DFT results

When chalcopyrite BeN2Si is calculated with r2SCAN meta-GGA, the V/N is 8 Å^3/atom. Experiment gives BeN2Si (Pna21) a volume of 8.36 Å³/atom (diffraction).
When C3SnSr2 (Pmmm, no. 47) is calculated with r2SCAN+rVV10, the formation enthalpy is -0.1 eV per atom.
We ran r2SCAN+rVV10 on AuCuTe2 (C2/m, no. 12) and found that its worst-axis resistivity scaling figure of merit ρ0 × λ is 59.9 ×10⁻¹⁶ Ω m².
We ran r2SCAN meta-GGA on Sr2CaAu4Zn3 (P-4m2) and found that its absolute value of the nuclear quadrupole coupling constant of calcium is 1.42 MHz and its highest zero-field quadrupole resonance frequency of the Ca nuclei is 0.305 MHz.
We ran r2SCAN+D4 on CuC2NH2Br (P-1, no. 2) (remark: doubtful: it includes the strain energy of another functional's geometry) and found that its formation enthalpy is -0.2 eV per atom.
When Cr8Nb3Ta (P3m1, no. 156) is calculated with r2SCAN meta-GGA, the formation enthalpy is 0.1 eV per atom.
When Al6NiRh3 (Amm2, no. 38) (at 8 gigapascals) is calculated with r2SCAN meta-GGA, the computed energy band gap is 0.0 eV.
When Li2GeSe2Te (Imm2) is calculated with SevenNet-0 (machine-learned potential), the V/N is 26 Å^3/atom.
We ran r2SCAN meta-GGA on Sr2LuIrO6 (P21/c) and found that its single-crystal elastic constant C11 is 235 GPa, its single-crystal elastic constant C12 is 134 GPa, its single-crystal elastic constant C13 is 114 GPa, its single-crystal elastic constant C22 is 236 GPa, its single-crystal elastic constant C23 is 94.8 GPa and its single-crystal elastic constant C33 is 269 GPa.
When Pd2SnBi (Pmmn) is calculated with r2SCAN meta-GGA, the V/N is 21 Å^3/atom.
We ran r2SCANh on Ti8Si16O47Se (P1) and found that its computed energy gap including spin-orbit interaction is 2.86 eV, its mass per unit volume is 3.26 g/cm3 and its formation energy with respect to competing phases is 54 meV atom⁻¹.
We ran r2SCAN meta-GGA on F6PtRh (P-1, no. 2) and found that its G-modulus is 26.4 GPa, its Young's modulus (Y) is 68.7 GPa, its Poisson's coefficient ν is 0.30, its mass per unit volume is 6.88 g/cm3, its B is 55.3 GPa and its A^U is 3.4.
We ran r2SCAN+U on CaFeO7P2 (P-1, no. 2) and found that its electric field gradient (EFG) Vzz at calcium nuclei is 4.04 ×10²¹ V/m², its ηQ(Ca) is 0.41, its absolute value of the nuclear quadrupole coupling constant of calcium is 3.98 MHz, its highest zero-field quadrupole resonance frequency of the Ca nuclei is 0.839 MHz, its electric field gradient (EFG) Vzz at iron nuclei is 15.8 ×10²¹ V/m² and its ηQ(Fe) is 0.57.
When MgO(001) (rock salt type) covered by Na(110) is calculated with r2SCAN+rVV10, the equilibrium interface separation deq is 2.98 angstrom.
We ran HSE06+SOC on electrons in As2SeS2 (R-3m) and found that its thermoelectric power at 900 K and a carrier density of 1e+18 cm⁻³ is -620 uV/K, its thermoelectric power at 900 K and a carrier density of 1e+19 cm⁻³ is -446 uV/K, its thermoelectric power at 900 K and a carrier density of 1e+20 cm⁻³ is -266 uV/K and its thermoelectric power at 900 K and a carrier density of 1e+21 cm⁻³ is -152 uV/K.
When As4GeSe7 (P-3m1, no. 164) is calculated with r2SCAN+rVV10, the electron density-of-states effective mass is 0.30 m_e, the conduction band effective density of states Nc at 300 K is 4.2e+18 per cm³, the E_CB2 − E_CB1 is 0.20 eV, the hole effective mass is 0.53 m_e, the hole DOS effective mass is 2.8 m_e and the effective density of states in the valence band at 300 K is 1.2e+20 per cm³.